Computed values

compound, symmetry, case, method, remark, result, measured
AgCaLaSe2Te, #63, -, r2SCAN+rVV10, -, gap slope with pressure 7.7 meV/GPa; computed gap slope with log volume -0.30 eV; computed least direct gap slope with log volume -0.35 eV; hydrostatic bulk modulus 39.0 GPa, -
Au8F6Se, #148, -, DFT (LDA), -, density of states within about 0.4 eV of the Fermi level 0.328 states/eV per atom, -
Sr3CaSiGeO8, C2, -, MACE-MPA-0 (machine-learned potential), -, shear modulus (Hill average) 33.23 GPa; Young's modulus (Hill average) 87.57 GPa; highest zone-centre vibration of the computed cell 851.7 cm⁻¹; energy of mixing from Sr4SiGeO8 and Ca4SiGeO8 in the F222 structure 9.742 meV/atom; Poisson's ratio (Hill average) 0.318; longitudinal speed of sound in a polycrystal 5.555 km/s, -
R-3m PtCoO2(01-12) on R-3m LiRhO2(10-14), -, -, r2SCAN+rVV10, this method failed a lab check: work of separation, work of separation 2.32 J/m², -
Ag2GaInS4, #82, "H interstitial defect, in the growth limit that most favours this defect", r2SCAN with HSE06 band edges, -, formation energy with Fermi level at valence band top (charge +1) 0.28 eV; formation energy with Fermi level at valence band top (charge -1) 3.67 eV, -
lautite (AsCuS), -, -, DFT-PBEsol, -, density of states within about 0.4 eV of the Fermi level 0.108 states/eV per atom, -
ScW2, P63/mmc, -, DFT (r2SCAN), -, formation energy 0.10 eV per atom, -
C12H13N5O5, P21, -, r2SCAN+rVV10, -, "electrons per atom (filled shells, N 2p) 3.5; band centre from the valence band top (filled shells, N 2p) -5.35 eV", -
Os3Al2Si3, P-1, -, DFT (r2SCAN), -, energy above hull 0.0 meV/atom; cohesive energy 6.23 eV/atom; density 10.38 g/cm³; formation energy with spin-orbit coupling -0.513 eV/atom, -
manganese pyroarsenate (Mn2As2O7), #12, -, DFT (r2SCAN), not the ground state, volume 12.6 Å³ per atom, "volume 12.57 Å³/atom (295 K, diffraction)"
GaLi4Mg, #191, -, DFT (r2SCAN), -, mean Bader charge (Li) 0.83 e; mean Bader charge (Mg) -0.07 e; mean Bader charge (Ga) -3.25 e, -
AlInN4Sc2, #6, -, hybrid DFT (HSE06), -, lowest optical phonon at the zone centre (negative if imaginary) 121.4 cm⁻¹, -
ZnMoO4, P-1, -, DFT (r2SCAN), -, elastic constant (C24) 3.1 GPa; elastic constant (C25) -1.7 GPa; elastic constant (C26) 3.3 GPa; elastic constant (C34) 8.0 GPa; elastic constant (C35) -0.9 GPa; elastic constant (C36) 2.1 GPa, -
"amorphous SiCaOxNy (Si:Ca = 66:34, O:N = 45:55)", -, -, DFT (r2SCAN), a learned potential made the glass, static dielectric constant 9.817, -
alpha-BaZn2As2, Pnma, "Fe on Zn's site, site 4c at 0.1 0.25 0.05", r2SCAN with HSE06 band edges, further charges may be stable, zero phonon line (hole capture at charge -1) 0.58 eV; relaxation energy (hole capture at charge -1) 0.16 eV; mean phonon energy (hole capture at charge -1) 18 meV; lower bound on the Huang Rhys factor (hole capture at charge -1) 8.9; classical barrier to nonradiative capture (hole capture at charge -1) 0.29 eV; emission peak if radiative (hole capture at charge -1) 0.42 eV, -
BaCu10Y, #47, -, DFT (r2SCAN), -, interband ε2 (3 eV) 8.2; interband ε2 (5 eV) 6.1, -